First-principles data

According to r2SCAN, zinc-blende ZnO ((110) biaxial strain, ε = -0.8%) has a V/N of 11.8 A^3/atom. Experiment gives unstrained ZnO (P63mc) a volume of 11.90 Å³/atom (293 K, diffraction).
According to r2SCAN, Co₄Fe₃ (I4/mmm) has a V/N of 11.3 A^3/atom.
At the r2SCAN level, cesium hexafluoromanganate(IV) (P3̄m1) shows a V/N of 17.8 A^3/atom.
According to r2SCAN+rVV10, Ag₄Cl₅Cu (R3m) has a V/N of 23.5 A^3/atom.
According to PET-OMat-S (machine-learned potential), Rh2CuAl2 (P3m1) has a V/N of 15.2 A^3/atom.
According to PBEsol, In2O3 (C2/m) (-3% uniaxial strain along [100]) has a V/N of 12.2 A^3/atom. In the lab, unstrained In2O3 (R-3c) shows a volume of 12.61 Å³/atom (diffraction).
At the PET-OMAD-S (machine-learned potential) level, tin (C2/m) shows a V/N of 36.3 A^3/atom. When Sn (I41/amd) is measured, the volume is 27.05 Å³/atom (diffraction).
According to PET-MAD-S 1.6 (machine-learned potential), ZrPd8 (I4/mmm) (at 4 GPa) has a V/N of 15.2 A^3/atom.